At the PBEsol level, Ti$_2$IrAl in P4/mmm shows a min. optical phonon freq. at Γ (imag. as negative) of 129.5 1/cm.
According to r2SCAN, AgCu2Se2 in P-421m has a solar absorptance α$_s$ (flat surface) of 66 %, a T$_{vis}$ (daylight, 200 nm thick film) of 9 %, a 633 nm reflectivity of 13 %, a −Re(ε)/Im(ε) at a wavelength of 633 nm of 0.00 and a ΔR between polarizations at 633 nm of 0 points.
According to r²SCAN+U, averaged at 300 K, LiNi$_2$CrO$_4$ in P2/m has a mean hole effective mass m$_h$* of 1.48 m₀.
At the r²SCAN+D3(BJ) level, wurtzite InP shows a computed band gap of 1.17 eV. Measurements on InP (P63mc) find a band gap of 1.42 eV (nanostructure, 300 K, photoluminescence).
At the PBE level, Sm$_2$Pt$_2$In in P4/mbm shows a volume per atom of 23.4 Å³/atom.
At the r2SCAN level, LuN in Fm-3m shows a net magnetic moment μ of 0.00 μ_B/atom.
According to LDA, the (010) surface plane of Pb$_2$O$_3$ in P2$_1$/c (5.8 Å thick layer) (remark: doubtful: it includes the strain energy of another functional's geometry) has a γ$_{surf}$ of 0.73 J m⁻².
At the HSE06 level, Be$_4$SbI$_5$ in Pmm2 shows a computed band gap of 2.30 eV.